Calculations on VMnFe2 (space group P4/mmm) with DFT-r2SCAN yield a hull distance of 107 meV atom⁻¹, a cohesive energy (E_coh) of 4.33 eV atom⁻¹, a DOS(EF) of 0.71 per eV per atom, a Sommerfeld constant without mass enhancement of 6.72 mJ/(mol K²) and a mass per unit volume of 7.40 g/cm^3.
Calculations on SmZrF7 (space group P21) with DFT-r2SCAN yield a phonon entropy at 50 K of 23.4 J/(mol K), a phonon entropy at 100 K of 76.5 J/(mol K), a phonon entropy at 200 K of 171.9 J/(mol K), a phonon entropy at 298 K of 243.9 J/(mol K), a phonon entropy at 600 K of 387.9 J/(mol K) and a phonon entropy at 1000 K of 499.5 J/(mol K).
With r2SCAN+rVV10, we obtain for Mn2Se3 (space group R-3m) a hull distance of 34 meV atom⁻¹, a cohesive energy (E_coh) of 3.76 eV atom⁻¹, a DOS(EF) of 0.23 per eV per atom, a Sommerfeld constant without mass enhancement of 2.70 mJ/(mol K²) and a mass per unit volume of 5.55 g/cm^3.
With PET-OMAD-S (machine-learned potential), we obtain for alpha-CdSO4 (space group Pmn21) (at 8 GPa) a lowest zone-centre optic mode frequency (negative when imaginary) of 57.84 cm^-1, a mean linear thermal expansivity at 300 K of 7.863 10⁻⁶/K, a Grüneisen parameter at 300 K of 1.078, an isobaric heat capacity at 300 K of 100.68 J/(mol K) and an entropy at 298.15 K of 119.34 J/(mol K). Experiment gives CdSO4 (Pmn21) at ambient pressure a heat capacity of 99.6 J/(mol K) (298.15 K, calorimetry). Experiment gives CdSO4 (orthorhombic, Pmn21) at ambient pressure a standard entropy of 123 J/(mol K) (298 K).
Calculations on Au3GaLa2Zn4 (space group P-4m2) with DFT-r2SCAN yield a hull distance of 20 meV atom⁻¹, a cohesive energy (E_coh) of 3.28 eV atom⁻¹, a DOS(EF) of 0.61 per eV per atom, a Sommerfeld constant without mass enhancement of 14.4 mJ/(mol K²), a mass per unit volume of 9.75 g/cm^3 and a formation enthalpy with spin-orbit coupling of -0.616 eV atom⁻¹.
Calculations on NiPSr2 (space group Amm2) with PBEsol+DMFT yield a Sommerfeld coefficient γ of 10.080 mJ/(mol K²).
Calculations on HfIn4Sc3 (space group Pmma) with DFT-r2SCAN yield a hull distance of 43 meV atom⁻¹, a cohesive energy (E_coh) of 3.94 eV atom⁻¹, a DOS(EF) of 0.52 per eV per atom, a Sommerfeld constant without mass enhancement of 9.92 mJ/(mol K²), a mass per unit volume of 7.26 g/cm^3 and a formation enthalpy with spin-orbit coupling of -0.443 eV atom⁻¹.
Calculations on LiRhO2 (space group Fd-3m) with DFT-r2SCAN yield a constant-volume heat capacity at 50 K of 7.2 J/(mol K), a constant-volume heat capacity at 100 K of 26.0 J/(mol K), a constant-volume heat capacity at 200 K of 60.0 J/(mol K), a constant-volume heat capacity at 298 K of 77.2 J/(mol K), a constant-volume heat capacity at 600 K of 93.2 J/(mol K) and a constant-volume heat capacity at 1000 K of 97.2 J/(mol K).